* Fe3Pd5 (#65), no spin: vdW-DF-cx DOS within ~0.4 eV of EF 2.172 states/eV per atom
* Zr2IrSi (#11): r2SCAN meta-GGA DOS at the Fermi level 0.85 per eV per atom
* Mg2Pd5ZnB2 (#127): r2SCAN meta-GGA computed band gap 0.0 eV
* Ti5Si4 (#62): r2SCAN meta-GGA percent expansion of the a axis for 1% volume expansion 0.32, percent change in lattice parameter b per 1% change in volume 0.34, percentage change in lattice constant c for a volume change of 1% 0.33
* Mg3NbAu4 (#123): HSE06 hybrid DFT DOS within ~0.2 eV of EF 0.361 states/eV per atom
* Mn3Nb(PO4)4 (#1): r²SCAN+U shifted to the HSE06 gap refractive index at 589 nm in a direction 43° from the a axis 1.90, 589 nm refractive index for polarization 13° off the c-axis 2.07, index of refraction at 589 nm along a principal axis tilted 41° from b 2.21
* BaSrMg2O8 (C2), 1 + 1 superlattice: GGA-PBEsol mean atomic volume 13 A^3/atom
* La4SnAsTe2 (#10): r²SCAN+rVV10 DOS within ~0.2 eV of EF 0.328 states/eV per atom
* CaLaMgZn (#216): r2SCAN meta-GGA absorptive part of the interband relative permittivity at 3 eV 6.1, absorptive part of the interband relative permittivity at 5 eV 4.6
* FrLi5(BO3)2 (#15): r2SCAN meta-GGA energy offset between the first and second valence bands 0.00 eV
* YAgSe2 (P3m1): r²SCAN+rVV10 average Bader volume of Ag 23.2 Å³, average Bader volume of Y 15.2 Å³, average Bader volume of Se 32.7 Å³
* V3Ni20B6 (Fm-3m): r2SCAN meta-GGA μ_0M_s 0.055 T, P(EF) -4 %
* titanium(IV) oxide(B), silicon substitutional on titanium, site 4i at 0.19 0 0.78: r²SCAN with HSE06 band edges no. of unpaired electrons for defect charge +3 1, no. of unpaired electrons for defect charge +2 0.00, no. of unpaired electrons for defect charge 0 0.00
* Ba2MgAl3Sn4 (#115): r2SCAN meta-GGA real dielectric function ε1(633 nm) 9.3, ε″(633 nm) 24
* LiMgAsO4 (#63): r2SCAN meta-GGA E above hull 8 meV per atom, crystal binding energy relative to isolated atoms 4.68 eV per atom, mass density 3.84 g/cm³
* SnPO3F (P21/c), (121) surface, ending in 2 O over O: r²SCAN+rVV10 depth of empty surface states below the conduction band minimum 0.41 eV, isotropic part of the surface stress tensor (positive for tension) 0.0 N/m
* InP (indium monophosphide): RPBE cell length a 6.017 Å; vs experiment: a = 5.87 Å (300 K)
* Cs2PdH4 (#136): r²SCAN+rVV10 G 4.9 GPa, E 13.1 GPa, negative ratio of transverse to axial strain 0.34, mass density 3.80 g/cm³, bulk modulus under hydrostatic loading 13.7 GPa, elastic anisotropy index Aᵁ 0.35
* PbTiSiO5 (#15): r2SCAN meta-GGA electron band mass 2.30 m0
* BiRuO5 (#1): HSE06 hybrid DFT computed band gap 1.1 eV
* LiMnO4·3H2O (#186): r2SCAN meta-GGA ΔEf -1.2 eV per atom
* S (P3221), +1.5% uniaxial strain along [0001]: rVV10 (remark: doubtful: it relaxed to a cell whose proportions differ from the given one's by over 8%) lowest optical phonon frequency at Γ (imaginary shown as negative) 11.41 1/cm
* VNi6Zn3 (#11): r2SCAN meta-GGA ΔEf -0.2 eV per atom
* La4IrPtSe2 (#10): r²SCAN+rVV10 compression modulus 74 GPa
* R-3m RbTbSe2(10-14) on top of F-43m SiC(110): r²SCAN+rVV10 ideal work of separation (W_sep) 1.36 J m⁻², d_min (film–substrate) 2.41 Å, interface dipole -2.04 eV
* K3(HF)2(HSO4)(SO4) (C2): r2SCAN meta-GGA electron band mass 0.56 m0
* YPdPtAl (#186): r2SCAN meta-GGA Y 4d orbital occupancy per atom 2.0, EF-referenced center of mass of the occupied Y 4d partial DOS -2.76 eV, Pd 4d orbital occupancy per atom 9.3, EF-referenced center of mass of the occupied Pd 4d partial DOS -3.41 eV, Pt 5d orbital occupancy per atom 9.0, EF-referenced center of mass of the occupied Pt 5d partial DOS -3.69 eV
* Nb4AsP3 (Pmm2), -1.5% biaxial strain in the (001) plane: HSE06 hybrid DFT computed band gap 0.0 eV
* La3Ag3Al8 (#71): r2SCAN meta-GGA average interband ε₂ between 800 and 2500 nm 44
* antiperovskite Mn3PtN: r²SCAN + SOC magnetocrystalline anisotropy K -9.94 MJ/m³, MCA energy -1.3 meV per magnetic atom
* Li4NiPtO6 (C2): r²SCAN+U magnetization M 0.0 μB per atom
* CrI3 (chromic iodide) (#221): LDA+SOC DOS within ~0.2 eV of EF 1.386 states/eV per atom, largest atomic spin magnetic moment 4.192 μB, largest single-atom μ_orb (magnitude) 0.042 μB; vs experiment: CrI3 (R-3): ordered moment = 3 μB (for Cr, 4 K, neutron powder diffraction)